Calculated properties

1. Cu2Ag2Al (I4/mmm): r2SCAN formation energy per atom -0.07 eV atom⁻¹
2. ferberite (FeWO4) (P2/c): PBE0 formation energy per atom -2.02 eV atom⁻¹ [experiment: formation enthalpy -1155 kJ/mol (298 K)]
3. Ag2 Al1 In1 S2 Se2 (C2, monoclinic): PBEsol+D3 (remark: doubtful: it includes the strain energy of another functional's geometry) formation energy per atom -0.54 eV atom⁻¹
4. Magnéli phase V6O11: r²SCAN+rVV10 formation energy per atom -2.72 eV atom⁻¹ [experiment: formation enthalpy -4096.8 kJ/mol (298 K)]
5. B2 Cl8 Rb1 Tl1 (P-3, trigonal): r²SCAN+rVV10 formation energy per atom -1.40 eV atom⁻¹
6. F9 K3 Sn1 (C2/c, monoclinic): r2SCAN formation energy per atom -2.56 eV atom⁻¹
7. C14H20O8 (C2, monoclinic): r²SCAN+rVV10 formation energy per atom -0.42 eV atom⁻¹
8. Ba2RuH6 (Fm-3m): optB88-vdW formation energy per atom -0.61 eV atom⁻¹
9. Cl1 Cr1 S1 (Pmmn, orthorhombic): r²SCAN+rVV10 formation energy per atom -1.30 eV atom⁻¹
10. Ba1 La1 Ni2 Sb2 (P-3m1, trigonal): TPSS (remark: doubtful: it includes the strain energy of another functional's geometry) formation energy per atom -0.74 eV atom⁻¹
11. Be2 Pb1 Se4 Zn1 (Pm, monoclinic): PBEsol+D3(BJ) (remark: doubtful: it includes the strain energy of another functional's geometry) formation energy per atom -0.45 eV atom⁻¹
12. Cu1 Li1 O4 V1 (Imma, orthorhombic): r2SCAN formation energy per atom -2.03 eV atom⁻¹
13. O6 V2 Zr1 (P21/c, monoclinic): r²SCAN+U+rVV10 formation energy per atom -2.92 eV atom⁻¹
14. RbLiBeH4 (P21/m): r2SCAN formation energy per atom -0.35 eV atom⁻¹
15. EuMn2Sb2 (P-3m1): SOGGA (remark: not the ground state) formation energy per atom -0.15 eV atom⁻¹
16. Al4 Ba1 Se7 (Pc, monoclinic): RPBE formation energy per atom -1.07 eV atom⁻¹
17. Hf1 Mo2 (P63/mmc, hexagonal): r2SCAN formation energy per atom -0.16 eV atom⁻¹ [experiment: Hf1 Mo2 (Fd-3m): formation enthalpy -19.2 kJ/mol, or -0.06633 eV/atom (powder, high-temperature direct synthesis calorimetry)]
18. Au1 La1 Sb2 (P4/nmm, tetragonal): HSEsol formation energy per atom -0.91 eV atom⁻¹
19. Hg1 Mg3 Se4 (Amm2, orthorhombic): TM formation energy per atom -0.96 eV atom⁻¹
20. Al2 Ni1 Sc1 (Cmcm, orthorhombic): r2SCAN formation energy per atom -0.69 eV atom⁻¹
21. As1 In4 P3 (Cm, monoclinic): HSE06 formation energy per atom -0.33 eV atom⁻¹
22. Nb2 Si6 Zr1 (C222, orthorhombic): WC formation energy per atom -0.62 eV atom⁻¹
23. As2 Ca1 Sn1 (I-42d, tetragonal): HSEsol formation energy per atom -0.56 eV atom⁻¹
24. Ba1 Ga3 Ru1 (Pm-3m, cubic): r2SCAN formation energy per atom -0.53 eV atom⁻¹
25. Ca2PdCu3Ge4 (P-4m2): r2SCAN formation energy per atom -0.44 eV atom⁻¹
26. WGe2 (I4/mmm): PBEsol formation energy per atom -0.03 eV atom⁻¹
27. F1 I3 N2 O2 Y2 Zr2 (Pmmn, orthorhombic): r²SCAN+rVV10 formation energy per atom -2.65 eV atom⁻¹
28. C3 Ge1 Pb1 Si2 Sn1 (Cm, monoclinic): HSE06 formation energy per atom 0.67 eV atom⁻¹
29. Dy4 S3 Te3 (C2, monoclinic), no spin: r2SCAN formation energy per atom -2.01 eV atom⁻¹
30. Fe7 Sc2 (C2/m, monoclinic): PET-OMat-S (machine-learned potential) formation energy per atom -0.13 eV atom⁻¹
31. Ca2 O5 Sc2 (C2/m, monoclinic): MACE-MPA-0 (machine-learned potential) formation energy per atom -3.38 eV atom⁻¹
32. Co2 Sc2 Se5 (R-3m, rhombohedral): r²SCAN+rVV10 formation energy per atom -1.06 eV atom⁻¹